First-principles data

| crystal | symmetry | system | functional | remark | result | measured |
|---|---|---|---|---|---|---|
| monoclinic CoFI | P2<sub>1</sub>/m, monoclinic | - | r2SCAN | - | maximum local spin moment 2.551 Bohr magnetons | - |
| Aea2 Si2CN4(100) on P3121 GeO2(10-11) | - | - | r2SCAN+rVV10 | - | work of separation (WoS) 2.33 J/m2; smallest cross-interface atomic separation 1.60 Å; interfacial dipole shift 0.29 eV | - |
| triclinic C<sub>32</sub>H<sub>26</sub>O<sub>8</sub> | P-1, triclinic | - | r2SCAN+rVV10 | - | mean Bader basin volume V<sub>Bader</sub> of C 9.6 Å^3; mean Bader basin volume V<sub>Bader</sub> of H 6.3 Å^3; mean Bader basin volume V<sub>Bader</sub> of O 14.7 Å^3 | - |
| hexagonal Nd(ClO<sub>4</sub>)<sub>3</sub> | P6<sub>3</sub>/m, hexagonal | (11-20) slab, terminated by O over 2 O, a half-occupied layer of Cl<sub>2</sub>O<sub>2</sub>, 2 O, Cl, 2 O and Cl, from the bulk band edges | r2SCAN | 4f levels left out | surface electron affinity χ 3.54 eV | - |
| M'-type YTaO<sub>4</sub> | - | Ba<sub>Y</sub> | the study of a defect (r2SCAN, along one configuration coordinate) | - | full width at half height of the defect luminescence band at 300 K 0.66 eV; HR factor of the defect 22.1 | - |
| Y4Au3Zn | P4/mmm | - | HSE06 | - | average DOS within approximately ±0.2 eV of the Fermi level 0.433 states/eV per atom | - |
| dry ice (CO<sub>2</sub>) | - | - | r2SCAN+D3(BJ) | - | volume 13.5 A^3/atom | volume = 14.82 Å³/atom (150 K, diffraction) |
| P42/nmc ZrO2(001) on C2/m MgV2O6(10-1) | - | - | r2SCAN+rVV10 with HSE06 band edges | - | hole barrier from the film into the substrate 0.0666 eV; electron barrier from the substrate into the film 1.78 eV | - |
| Fe8Al4C | Pmm2 | - | r2SCAN | - | V<sub>zz</sub>(C) 0.08 ×10²¹ V/m²; η of the EFG at C 0.95 | - |
| β-K2SO4-type Tl<sub>2</sub>SeO<sub>4</sub> | - | - | PBEsol | it relaxed far from the starting structure | shear modulus of a randomly oriented polycrystal 7.95 GPa; aggregate Young's modulus 21.8 GPa; aggregate Poisson's ratio 0.369; single-crystal elastic constant C11 40.0 GPa; single-crystal elastic constant C12 18.4 GPa; single-crystal elastic constant C13 21.4 GPa | - |
| triclinic TiTaV<sub>2</sub>O<sub>6</sub> | P1, triclinic | temperature: 600 K | r2SCAN+U | - | lattice contribution to the thermal conductivity along a within one grain of size 100 nm 3.6 W/(m K); intragrain lattice thermal conductivity along b for a grain size of 100 nm 3.8 W/(m K); lattice thermal conductivity along the c axis within a single 100 nm grain 4.0 W/(m K) | - |
| MgSnTe2 | P3m1 | - | r2SCAN+rVV10 shifted to the HSE06 gap | - | calculated blueshift of the absorption onset from the bandgap 0.12 eV; energy at which direct absorption first reaches 10 per micrometre 2.09 eV; α<sub>direct</sub> at λ = 589 nm 10 per μm; theoretical maximum power conversion efficiency of a 0.5 μm thick solar cell from direct absorption 23.9 % | - |